interface between dihafnium silicide and 6H-SiC (0001); r2SCAN; interfacial energy: 1.60 J/m^2
MnTlCsCl4 in P2_1/m; r2SCAN+U+rVV10; modulus of the Mn atomic spin moment with SO coupling: 4.28 Bohr magnetons
PdCuAs in F-43m; PBEsol; density of states N(E) averaged over approximately E_F ± 0.2 eV: 0.506 states/eV per atom; mean Fermi velocity ⟨v_F⟩: 7.719 10⁵ m/s
YPb2SbO6 in C2; r2SCAN; ρ_calc: 8.26 g/cm^3; decomposition energy ΔE_d (compound minus competing phases): 11 meV per atom; atomization energy per atom: 4.98 eV per atom
Ge2SbS3 in P2_1/m; r2SCAN+rVV10; volume-normalized absorption cross section of a small nanosphere in water (400–700 nm): 7.7 μm²/μm³; volume-normalized absorption cross section of a small nanosphere in water (700–1350 nm): 3.7 μm²/μm³
AuScMg2 in F-43m; HSE06; ΔE_f: -0.44 eV per atom
PtPdF6 in R-3; MACE-MPA-0 (machine-learned potential); average volume per atom: 14.6 Å³ per atom [experiment: volume 13.11 Å³/atom (diffraction)]
Co4MnY in F-43m; r2SCAN; ρ_calc: 7.53 g/cm^3; decomposition energy ΔE_d (compound minus competing phases): 32 meV per atom; atomization energy per atom: 4.50 eV per atom; density of states at the Fermi energy: 1.11 per eV per atom
PbIn2 in Fm-3m; r2SCAN; unit-cell edge length a: 7.324 angstrom; ρ_calc: 7.385 g/cm^3; mean nearest-neighbor separation: 3.171 angstrom
orthoferrite FeYbO3 in Pnma; HSEsol (remark: in its own antiferromagnetic order); magnetic moment: 0.00 μB per atom [experiment: saturation moment per atom 0.009 μB (orthoferrite, in a saturating field, weak ferromagnetic moment of canted antiferromagnet)]
Mg3BeSTe3 in R3m; B3LYP; lowest zone-centre optic mode frequency (negative when imaginary): 71.46 cm-1
V2KTe3(100) surface in P2_1/m; r2SCAN+rVV10; surface energy: 0.44 J/m^2
GeC in P6_3/mmc, uniaxial strain ∥ [0001]: -2.4%; rev-vdW-DF2; average volume per atom: 15.7 Å³ per atom
MnVSbO6 in P21/c, temperature: 300; r2SCAN+U (remark: without scattering by spins); phonon thermal conductivity κ_ph in the direction where it is highest, from the Boltzmann equation with r2SCAN+U at 300 K: 7.05 W/m-K; r2SCAN+U BTE mean phonon thermal conductivity at 300 K neglecting phonon-isotope scattering: 5.70 W/m-K; κ_L along a at 300 K (BTE, r2SCAN+U): 5.46 W/m-K; r2SCAN+U phonon thermal conductivity in the b direction at 300 K from the Boltzmann transport equation: 7.05 W/m-K; c-axis lattice thermal conductivity at 300 K from the Boltzmann transport equation with r2SCAN+U: 4.40 W/m-K
Y2LaMg9 in R-3m; PBEsol; density of states N(E) averaged over approximately E_F ± 0.4 eV: 0.902 states/eV per atom
YSbSe4 in Pnma; r2SCAN+rVV10; ρ_calc: 5.38 g/cm^3; decomposition energy ΔE_d (compound minus competing phases): 11 meV per atom; atomization energy per atom: 4.03 eV per atom